First-principles data

[r²SCAN] Co3Au in Pccm, #49: atomic volume = 12.6 Å³ per atom
[r²SCAN] La4RuSn2 in C2/m, #12, 99Ru nuclear gamma resonance (NGR) spectrum: Ru isomer shift δ (vs. Ru metal) = 0.27 mm/s, e²qQ for Ru = 0.98 mm/s, principal component of the electric field gradient at the ruthenium site = 12.6 ×10²¹ V/m², Ru quadrupolar asymmetry parameter η_Q = 0.84
[r²SCAN] Zr5Al2 in C2/m, at 6 GPa: theoretical energy gap = 0.00 eV
[Boltzmann equation in the hybrid HSE06, with Zn's mass set to 28] ZnSi8S in R3m, #160, temperature: 300, mass of: Zn, mass: 28.0: coherence fraction κ_C/κ_L at 300 K (HSE06 phonon BTE, one element's mass changed) = 0.58 %, 4ph share of the total scattering rate of heat-carrying phonons at 300 K (HSE06 phonon BTE, mass substitution on one element) = 8.2 %, κ_L-weighted median phonon MFP at 300 K (HSE06 BTE, one element's atomic mass modified) = 72.0 nm, κ_lat(300 K) along the a axis from the BTE with HSE06 force constants and mass substitution on one element = 37.21 W m-1 K-1, b-axis lattice thermal conductivity κ_lat at 300 K with mass substitution on one element (HSE06, phonon BTE) = 37.21 W m-1 K-1, κ_ph parallel to c at 300 K from the Peierls–Boltzmann equation at the HSE06 level, with one element assigned a different mass = 19.57 W m-1 K-1
[HSE06] Fr2NaVCl6 in Fm-3m: theoretical minimum direct band gap = 3.09 eV, theoretical E_g (with SOC) = 2.99 eV
[optB88-vdW] HgSnCl6 in R-3, #148: theoretical energy gap = 1.14 eV
[PBEsol] Ni3Zn in Pm-3m, #221: magnetic moment per atom = 0.31 μB per atom
[r2SCAN with HSE06 band edges] molybdenum trioxide in Pna21, #33, Va_{O}, on the 4a site, fractional coordinates 0.2, 0.29, 0.46 (remark: further charges may be stable): number of unpaired electrons per defect of charge +2 = 0.00, number of unpaired electrons per defect of charge +1 = 1
[r2SCAN+U shifted to the HSE06 gap] sodium hexafluorocobaltate(III) in P21/c, #14: RI (long-wavelength limit) = 1.45, electronic dielectric constant = 2.10, n at 589 nm = 1.47, Δn (long-wavelength limit) = 0.014, birefringence Δn at 589 nm = 0.016, Abbe number = 36
[DD-RSH-CAM with spin-orbit coupling] In2(CN2)3 in R-3c, #167: offset of the lowest direct gap above the band gap calculated with DD-RSH-CAM = 0.00 eV
[r²SCAN] Ca3Co(CN)3 in P63/m, #176: absolute value of the nuclear quadrupole coupling constant of cobalt = 4.20 MHz, maximum cobalt nuclear quadrupole resonance (NQR) frequency = 0.899 MHz, principal component of the electric field gradient at the carbon site = -5.13 ×10²¹ V/m², C quadrupolar asymmetry parameter η_Q = 0.26, principal component of the electric field gradient at the nitrogen site = 3.40 ×10²¹ V/m², N quadrupolar asymmetry parameter η_Q = 0.96
[r²SCAN] Ca2Al in Pnma: number of electrons in occupied 3p states per Al atom = 3.4, mean energy of the filled aluminum 3p states measured from the Fermi level = -0.97 eV
[PET-MAD-S 1.6 (machine-learned potential)] Zn5S2Se2Te in R3m, #160: formation enthalpy = -0.83 eV atom⁻¹
[r²SCAN] LaPt2B in P6222: atomic volume = 17.8 Å³ per atom; vs expt.: volume = 17.38 Å³/atom (diffraction)
[r²SCAN] monoclinic gallium oxide, F_{O}-Zr_{Ga} pair: E_b (F_{O}^{+} + Zr_{Ga}^{+} → (F_{O}-Zr_{Ga})^{2+}, positive if bound) = -0.58 eV
[M06-2X] C14H12O8S4 in P-1, #2, under uniaxial strain of +3.6% in the [100] direction, other dimensions fixed: theoretical energy gap = 4.14 eV
[r²SCAN] NaCuTiS3 in Pnma: atomic volume = 18.4 Å³ per atom
[PBEsol] Ba4PCl5 in Immm, #71: static dielectric constant κ = 10.3
[rigid-ion Morse (force field)] calcium scandate in Fd-3m, #227: polycrystalline longitudinal sound velocity = 7.782 km/s, speed of sound (shear waves, polycrystal) = 3.525 km/s, Debye temperature from elastic constants = 496.7 K
[r²SCAN] Sr3Ge4Si2 in C2/m, #12: 400–700 nm absorption cross section per volume of a sphere in water in the small-particle limit = 13 μm²/μm³, 700–1350 nm absorption cross section per volume of a sphere in water in the small-particle limit = 11 μm²/μm³
[r2SCAN+rVV10] C13H15NO3 in P-1, #2: atomic volume = 8.6 Å³ per atom
[r²SCAN] Zr4Pd2In5 in P2/m, #10: N(E_F) = 0.47 per eV per atom
[HSEsol] RbCu2VS4 in Ama2, #40: formation enthalpy = -0.95 eV atom⁻¹
[r2SCAN+D3(BJ)] AcCuTeO6(11-20) in P312, #149, 5.2-Å-thick slab: largest local magnetic moment (spin contribution) = 0.000 μB